PET-OMAD-S (machine-learned potential) gives rock-salt CaS (Fm-3m) (at 2 GPa) a κl,avg (300 K) of 29.88 W/(m K) and an average lattice thermal conductivity of the isotopically pure crystal at 300 K of 31.73 W/(m K).

GGA-PBEsol predicts that zinc-blende BP (F-43m) has a κl,avg (300 K) of 505.4 W/(m K) and an average lattice thermal conductivity of the isotopically pure crystal at 300 K of 565.6 W/(m K). Experimentally, it has a thermal conductivity of 4.6 W/(cm K) (zincblende).

PET-MAD-S 1.6 (machine-learned potential) predicts that wurtzite ZnTe has a κl,avg (300 K) of 24.75 W/(m K), a lattice thermal conductivity perpendicular to the c axis at 300 K of 24.19 W/(m K), a c-axis lattice thermal conductivity at 300 K of 25.88 W/(m K) and an average lattice thermal conductivity of the isotopically pure crystal at 300 K of 25.85 W/(m K). In experiments on ZnTe (F-43m), the thermal conductivity is 13.21 W/(m K) (295 K, photopyroelectric diffusivity and effusivity) and the thermal conductivity is 0.18 W/(cm K) (300 K, lattice part).

PET-MAD-S 1.6 (machine-learned potential) gives 3C-SiC (F-43m) (+2.4% uniaxial strain along [110]) a κl,avg (300 K) of 428.6 W/(m K) and an average lattice thermal conductivity of the isotopically pure crystal at 300 K of 484.7 W/(m K). Measurements on unstrained SiC (β, F-43m) find a thermal conductivity of 4.9 W/(cm K).

PET-MAD-S 1.6 (machine-learned potential) gives CuAu-ordered GaAlAs2 (P-4m2) (+1.2% biaxial strain in the (110) plane) a κl,avg (300 K) of 39.77 W/(m K), a lattice thermal conductivity perpendicular to the c axis at 300 K of 41.49 W/(m K), a c-axis lattice thermal conductivity at 300 K of 36.31 W/(m K) and an average lattice thermal conductivity of the isotopically pure crystal at 300 K of 40.53 W/(m K). In the lab, unstrained Al0.5Ga0.5As (alloy, F-43m) shows a thermal conductivity of 11 W/(m K) (alloy).

PET-OMAD-S (machine-learned potential) gives α-quartz SiO₂ ((0001)-plane biaxial strain: +2.4%) a κl,avg (300 K) of 3.834 W/(m K), a lattice thermal conductivity perpendicular to the c axis at 300 K of 3.347 W/(m K), a c-axis lattice thermal conductivity at 300 K of 4.809 W/(m K) and an average lattice thermal conductivity of the isotopically pure crystal at 300 K of 3.841 W/(m K). Experiment gives unstrained SiO2 (low quartz, P3121) a thermal conductivity of 10.4 W/(m K) (single crystal, along c, 298 K). Experiment gives unstrained SiO2 (quartz, P3121) a thermal conductivity of 9 W/(m K). Experiment gives unstrained SiO2 (α-quartz, P3121) a thermal conductivity of 6.5 W/(m K) (single crystal, in the basal plane).

PET-OMat-S (machine-learned potential) predicts that ordered Sn₀.₁₂₅Si₀.₈₇₅ (P-4m2) has a κl,avg (300 K) of 36.54 W/(m K), a lattice thermal conductivity perpendicular to the c axis at 300 K of 44.69 W/(m K), a c-axis lattice thermal conductivity at 300 K of 20.25 W/(m K) and an average lattice thermal conductivity of the isotopically pure crystal at 300 K of 39.69 W/(m K).

PET-OMat-S (machine-learned potential) predicts that MgCd2Se3 (I-4m2) has a κl,avg (300 K) of 6.176 W/(m K), a lattice thermal conductivity perpendicular to the c axis at 300 K of 6.731 W/(m K) and an average lattice thermal conductivity of the isotopically pure crystal at 300 K of 6.317 W/(m K).